DFT results

* (001) NaTa3O8 surface (P21/c, no. 14): r2SCAN meta-GGA surface formation energy 0.87 J m-2
* LaOBr (P4/nmm, no. 129): rVV10 theoretical band gap Eg 3.59 eV [measured: band gap = 5.35 eV (powder, diffuse reflectance)]
* AcInTe2 (I41/amd, no. 141): rev-vdW-DF2 volume 38.2 Å3/atom
* Ti2In (Cmcm): DFT-LDA (remark: doubtful: it includes the strain energy of another functional's geometry) formation energy per atom -0.18 eV/atom
* C14H10N4O4 (P-1, no. 2), at p = 1 GPa: DSH theoretical band gap Eg 6.25 eV
* SrCa4Mg (Pmma): r2SCAN meta-GGA bare plasma frequency ωpl 2.37 eV, rms electron group velocity at EF 3.06 ×10⁵ m/s, λ × ρ0 29.5 ×10⁻¹⁶ Ω m², ωp,min 2.16 eV, max. plasma freq. 2.67 eV, ρλ product along the best axis 23.9 ×10⁻¹⁶ Ω m²
* Sr6Bi2ON (Fm-3m, no. 225): r²SCAN+rVV10 minimum Sr–N interatomic distance 2.56 Å, minimum Sr–O interatomic distance 2.60 Å, minimum Sr–Bi interatomic distance 3.65 Å
* TlSe2Cl6 (C2/c, no. 15): r²SCAN+rVV10 Tl-site Vzz -5.24 ×10²¹ V/m², EFG asymmetry (Tl) 0.99, Se-site Vzz -79.9 ×10²¹ V/m², EFG asymmetry (Se) 0.08
* Pt2NiIn (I4/mmm, no. 139): r2SCAN meta-GGA C11 253 GPa, C12 161 GPa, C13 166 GPa, C33 260 GPa, C44 72.2 GPa, C66 97.9 GPa
* α-LiGaO2 (R-3m, no. 166): r2SCAN meta-GGA Li-site Vzz 0.041 ×10²¹ V/m², EFG asymmetry (Li) 0.00, Li quadrupolar coupling magnitude 0.040 MHz, highest nuclear quadrupole resonance frequency of lithium 0.020 MHz, Ga-site Vzz 1.60 ×10²¹ V/m², EFG asymmetry (Ga) 0.00 [measured: LiGaO2 (Pna21): field gradient asymmetry = 0.37 (for Ga, by solid-state NMR, on a powder)]
* Ho3Co11B4 (P6/mmm): r2SCAN meta-GGA formation energy per atom -0.32 eV/atom
* C12H12Br2Cl2CuN2 (P-1, no. 2): r²SCAN+D3(BJ) (remark: doubtful: the cells may be in different spin or electronic states, so their differences needn't come from the stated change) theoretical band gap Eg 1.29 eV
* NiInSe2 (Cc, no. 9): r2SCAN meta-GGA net spin moment 0.25 μB/atom
* YMgPd4Ga2 (P4/mmm, no. 123): r2SCAN meta-GGA ε″ (interband, 0.5 eV) 62, ε″ (interband, 0.75 eV) 23, ε″ (interband, 1 eV) 9.7, ε″ (interband, 1.25 eV) 7.6, ε″ (interband, 1.5 eV) 9.2, ε″ (interband, 2 eV) 10
* LiTlZrSe3 (P21/m, no. 11): r2SCAN meta-GGA Eg (r2SCAN, no SOC) 1.04 eV
* NaIrO3 (Cmcm): r2SCAN meta-GGA 5d orbital population per Ir atom (occupied states) 6.4, barycentre of the filled part of the Ir 5d band referenced to the Fermi energy -4.15 eV, 2p orbital population per O atom (occupied states) 4.9, barycentre of the filled part of the O 2p band referenced to the Fermi energy -4.18 eV
* bilayer with In2Se3-oct on top of SiH: r²SCAN+rVV10 (remark: unreliable, as it has next to no gap) areal binding energy 8.30 meV/Å², d_int 2.716 Å, interface dipole potential step 0.205 eV
* bodieite (Bi2(SO4)(TeO3)2), conduction-band electrons: r²SCAN with spin–orbit coupling Seebeck coefficient (1e+18 cm⁻³ doping, 300 K) -672 μV/K, Seebeck coefficient (1e+19 cm⁻³ doping, 300 K) -474 μV/K, Seebeck coefficient (1e+20 cm⁻³ doping, 300 K) -279 μV/K, Seebeck coefficient (1e+21 cm⁻³ doping, 300 K) -106 μV/K
* ordered AgGa0.5Al0.5Se2 (I-4, no. 82): DFT (PBEsol) hole conductivity effective mass (directional harmonic mean) 0.221 mₑ, Voigt–Reuss–Hill shear modulus 18.25 GPa, VRH Young's modulus 49.80 GPa, single-crystal elastic constant C11 79.77 GPa, single-crystal elastic constant C12 54.32 GPa
* V2WO8 (Cm): r²SCAN with spin–orbit coupling intrinsic carrier density at 900 K 2.3e+16 cm^-3
* Pd2AsSe (P21/c, no. 14): r2SCAN meta-GGA net spin moment 0.00 μB/atom
* La4ZnTe3 (Cmmm): r²SCAN+rVV10 net spin moment 0.00 μB/atom
* La3ScSb2 (Immm, no. 71): r²SCAN+rVV10 average QTAIM atomic volume of La 27.9 Å³, average QTAIM atomic volume of Sc 18.1 Å³, average QTAIM atomic volume of Sb 41.6 Å³
* NbVMnNi9 (R3m, no. 160): r²SCAN with spin–orbit coupling orbital moment of V for c-axis magnetisation -0.006 μ_B, orbital moment of V for a-axis magnetisation 0.002 μ_B
* stibnite Sb2S3 (Pnma, no. 62), substitutional Co on the Sb site (5-fold site), substitution level 1/16: HSE06 hybrid DFT theoretical widest band gap in the vicinity of the Fermi level 1.566 eV, theoretical E_gap (HOMO-LUMO) 1.566 eV [measured: undoped Sb2S3 (orthorhombic stibnite, Pnma): band gap = 1.7 eV (single crystal, optical absorption)]
* Sr2YAg2 (P4/mbm, no. 127): r2SCAN meta-GGA minimum Ag–Ag interatomic distance 2.92 Å, minimum Y–Ag interatomic distance 3.21 Å, minimum Sr–Ag interatomic distance 3.33 Å
* LaRhSn3 (P2/m, no. 10): r2SCAN meta-GGA real part of the relative permittivity at 633 nm 4.2, imaginary part of the dielectric function at 633 nm 17
* K2MnS2 (Ibam, no. 72): r²SCAN+rVV10 formation energy per atom -1.35 eV/atom
* Rb4Ga2S5 (P-1): r²SCAN+rVV10 minimum Ga–S interatomic distance 2.20 Å, minimum Rb–S interatomic distance 3.16 Å
* NaMnScF6 (P42nm, no. 102): r²SCAN with spin–orbit coupling spin part of the magnetisation 0.48 T
* CrZn2Al (P4/mmm): r2SCAN meta-GGA absorptive part ε2 of the interband dielectric function averaged from 800 to 2500 nm 32
* Zr6WIr5 (Immm, no. 71): r2SCAN meta-GGA W-site Vzz -1.25 ×10²¹ V/m², EFG asymmetry (W) 0.93